Computed values

CrFeO4F (#15) was studied in r2SCAN+U, where its elastic stiffness C11 equals 176 GPa, its elastic stiffness C12 equals 24.7 GPa, its elastic stiffness C13 equals 61.3 GPa, its elastic stiffness C22 equals 36.1 GPa, its elastic stiffness C23 equals 6.6 GPa and its elastic stiffness C33 equals 127 GPa.

Al5AgTe8 (#5) was studied in r2SCAN+rVV10, where its centre of gravity of the occupied Te 5p states with respect to the top of the valence band equals -2.67 eV.

Al2PuBr8 (C2/c) was studied in r2SCAN+rVV10, where its computed minimum direct band gap equals 0.73 eV and its computed band gap including spin-orbit coupling equals 0.51 eV.

Within r2SCAN+U+rVV10, CoBr2·2H2O (C2/m) is found to have a mean net atomic charge of Co from Bader analysis of 1.30 e, a mean net atomic charge of O from Bader analysis of -1.24 e, a mean net atomic charge of H from Bader analysis of 0.62 e and a mean net atomic charge of Br from Bader analysis of -0.64 e.

Within HSE, BiSmNa2Se4 (#10) (remark: 4f levels left out) is found to have a computed minimum direct band gap of 2.47 eV.

Within r²SCAN, Mn4AgSe8 (#216) is found to have a DOS at the Fermi level of 0.40 per eV per atom.

F_N in amorphous Si4N2O5 (arithmetic mean over sites) was studied in HSE (remark: this method failed its lab check in oxides; a learned potential made the glass; HSE06 spreads holes too much in silica; the carrier often lies away from the defect), where its transition level ε(+1/+2) measured from the VBM equals 2.09 eV, its transition level ε(+1/+2) measured down from the CBM equals 3.36 eV, its transition level ε(0/+1) measured from the VBM equals 0.96 eV, its donor ionization energy (0/+1) equals 4.50 eV, its acceptor ionization energy (-1/0) equals 4.57 eV and its transition level ε(-1/0) measured down from the CBM equals 0.88 eV.

HfSiTe4 (Cmc21) was studied in r2SCAN+rVV10, where its conduction-band effective mass equals 0.47 m_0.

MnMg7O8 (#123) (uniaxially strained by +1% along [110]) was studied in rigid-ion Morse (force field), where its mean atomic volume equals 10 Å3/atom.

Sc4Ir2Tl (R-3m) was studied in PET-OMAD-S (machine-learned potential), where its bulk modulus B equals 112 GPa.

Within HSE06 + spin-orbit coupling, holes in HgCdO2 (R-3m) is found to have a Seebeck coefficient at 600 K and a carrier concentration of 1e+18 cm⁻³ of 802 μV/K, a Seebeck coefficient at 600 K and a carrier concentration of 1e+19 cm⁻³ of 604 μV/K, a Seebeck coefficient at 600 K and a carrier concentration of 1e+20 cm⁻³ of 405 μV/K and a Seebeck coefficient at 600 K and a carrier concentration of 1e+21 cm⁻³ of 210 μV/K.

Within r2SCAN+rVV10 with HSE06 band edges, the tetragonal AlInP2 (112) [zincblende (110)]/orthorhombic AlGaN2 (100) [wurtzite (11-20)] interface is found to have a VBO (AlInP2 − AlGaN2) of 1.78 eV and a CBO (AlInP2 − AlGaN2) of -0.42 eV.

Within PET-OMat-S (machine-learned potential), ZnLu2Si2 (#71) is found to have a Hill shear modulus of 57.42 GPa, a Young's modulus (Voigt–Reuss–Hill average) of 141.3 GPa, a VRH Poisson's ratio of 0.231, a longitudinal sound speed in the polycrystalline material of 4.476 km s⁻¹, a shear sound speed (polycrystalline) of 2.649 km s⁻¹ and a ΘD (elastic) of 326.6 K.

CoFeSc6 (#139) was studied in r²SCAN, where its ρλ along the worst axis equals 32.4 ×10⁻¹⁶ Ω m² and its spin polarization of the current equals 87 %.

lutetium pyrosilicate (Lu2Si2O7) (#12) was studied in HSE, where its computed band-gap energy equals 6.5 eV. As measured, it has an optical gap of 7.15 eV (10 K, exciton peak in synchrotron VUV luminescence excitation).

Within r²SCAN, Ga8As7N (#216) is found to have an As 4p orbital occupancy per atom of 3.6, an occupied As 4p band center relative to the Fermi level of -3.02 eV, a N 2p orbital occupancy per atom of 4.1 and an occupied N 2p band center relative to the Fermi level of -4.22 eV.

Within r²SCAN, Zr2Se (Pnnm) is found to have a shear modulus of elasticity of 60 GPa and a Young's modulus of 155 GPa.

Within HSE06 + spin-orbit coupling, electrons in RbAuF4 (I4/mcm) is found to have a Seebeck coefficient at 600 K and a carrier concentration of 1e+18 cm⁻³ of -782 μV/K, a Seebeck coefficient at 600 K and a carrier concentration of 1e+19 cm⁻³ of -584 μV/K, a Seebeck coefficient at 600 K and a carrier concentration of 1e+20 cm⁻³ of -386 μV/K and a Seebeck coefficient at 600 K and a carrier concentration of 1e+21 cm⁻³ of -187 μV/K.

Within r²SCAN, In3O4 (#12) is found to have a mean atomic volume of 18 Å3/atom.

Within r2SCAN+rVV10 with HSE06 band edges, Va_Cd in CdHoCsTe3 (#63) is found to have a ZPL of the conduction-band-to-defect transition (initial charge state -1) of 1.43 eV, a relaxation energy E_rel (electron capture, initial charge -1) of 0.56 eV, a mean phonon energy Eph for capture of an electron by the -1 charge state of 10 meV, a lower bound on the HR factor for electron capture at charge -1 of 53.4, a classical NMP barrier (e⁻ capture, initial charge state -1) of 0.34 eV and a PL peak position for radiative electron capture by the -1 charge state of 0.87 eV.

Ca3BN3 (P63/m) was studied in HSE, where its computed minimum direct band gap equals 2.31 eV, its theoretical density equals 2.91 g cm⁻³ and its ΔE vs. competing phases equals 64 meV per atom.

TiInAu3Te4 (#215) was studied in r2SCAN and r2SCAN+rVV10, where its static relative permittivity equals 15.

Within r²SCAN, Pt2HfSi (Cmcm) is found to have an avg. Bader vol. (Pt) of 20.2 Å^3, an avg. Bader vol. (Hf) of 12.8 Å^3 and an avg. Bader vol. (Si) of 10.4 Å^3.

Within HSE, Ag2GeS2Se (#36) is found to have a formation enthalpy of -0.3 eV atom⁻¹.